{"formula": "rhombohedral Li₃NiFe₃O₈ (lithium nickel iron oxide)", "sg": "R-3m", "xc": "HSE", "max abs(m) in Fe atomic spheres [μB]": 4.03, "max abs(m) in O atomic spheres [μB]": 0.33}
{"formula": "tetragonal SrPtZnAl₂ intermetallic", "sg": "I4mm", "xc": "r²SCAN", "remark": "metallic, and in good metals electrons carry most of the heat", "κel at 300 K from the Wiedemann–Franz relation [W/(m·K)]": 38, "B/G ratio": 2.19, "longitudinal sound velocity vL [km/s]": 4.29, "vt [km/s]": 2.29, "average elastic wave velocity vm [km/s]": 2.56, "Debye characteristic temperature [K]": 279, "minimum lattice thermal conductivity [W/(m·K)]": 0.66}
{"formula": "tetragonal Nb₈Fe₂PdSb₄ (niobium iron palladium antimonide)", "sg": "I-42m", "xc": "r²SCAN + spin-orbit coupling", "orbital magnetic moment of iron with spins along c [μB]": 0.066, "orbital moment of Fe for a-axis magnetisation [μB]": 0.048}
{"formula": "RbPuBrCl3", "sg": "C2/m", "xc": "r²SCAN+rVV10 shifted to the HSE06 gap", "direct absorption edge (α = 1 μm⁻¹) [eV]": 3.31, "computed E_onset − Eg [eV]": 0.01, "direct absorption edge (α = 10 μm⁻¹) [eV]": 5.63, "linear absorption coefficient (direct transitions, 589 nm) [per μm]": 0.00, "maximum theoretical PV efficiency for a 0.5-micrometer-thick absorber (direct absorption only) [%]": 1.8}
{"formula": "triclinic Ni₂HfO₅ (nickel hafnium oxide)", "sg": "P-1", "xc": "r²SCAN+U", "largest local moment [μB]": 1.63, "magnetic polarization J [T]": 0.00, "ferromagnetic stabilization energy relative to the lowest competing magnetic order [meV per magnetic atom]": -35.1}
{"formula": "β-Ge₃N₄", "case": "-3% biaxial (10-10) strain at constant perpendicular cell length", "xc": "r²SCAN", "remark": "without LO-TO splitting", "highest-frequency Γ mode without LO–TO splitting [cm^-1]": 991, "measured": "unstrained Ge3N4 (Fd-3m): highest zone-centre phonon 856 cm⁻¹ (powder, Raman spectroscopy)"}
{"formula": "orthorhombic Sc₃Fe intermetallic", "sg": "Immm", "xc": "r²SCAN", "Sc-3d N(EF) per eV per Sc atom": 0.68, "Fe-3d N(EF) per eV per Fe atom": 0.59}
{"formula": "orthorhombic ordered SnTe₀.₇₅Se₀.₂₅", "sg": "Cmmm", "xc": "r²SCAN+rVV10", "remark": "metallic, and in good metals electrons carry most of the heat", "B/G ratio": 1.53, "longitudinal sound velocity vL [km/s]": 3.77, "vt [km/s]": 2.23, "average elastic wave velocity vm [km/s]": 2.47, "Debye characteristic temperature [K]": 235, "minimum lattice thermal conductivity [W/(m·K)]": 0.47}
{"formula": "monoclinic Mg₅Ga₄ intermetallic", "sg": "C2/m", "xc": "r²SCAN", "CIE 1976 lightness": 86, "colour parameter a*": -3, "CIELAB b*": -5, "chroma (C*ab)": 6}
{"formula": "monoclinic BaZrTiO₅ (barium zirconium titanium oxide)", "sg": "C2/c", "xc": "MACE-MPA-0 (machine-learned potential)", "lowest zone-center optical phonon frequency (negative if imaginary) [cm^-1]": 54.35}
{"formula": "LaZrZn6", "sg": "P-6m2", "xc": "MACE-MPA-0 (machine-learned potential)", "lowest zone-center optical phonon frequency (negative if imaginary) [cm^-1]": 34.63}
{"formula": "orthorhombic CsTlBr₄ (cesium thallium bromide)", "sg": "P2₁2₁2₁", "xc": "r²SCAN", "remark": "signs depend on the cell's orientation", "NLO coefficient d14 [pm/V]": -6.00}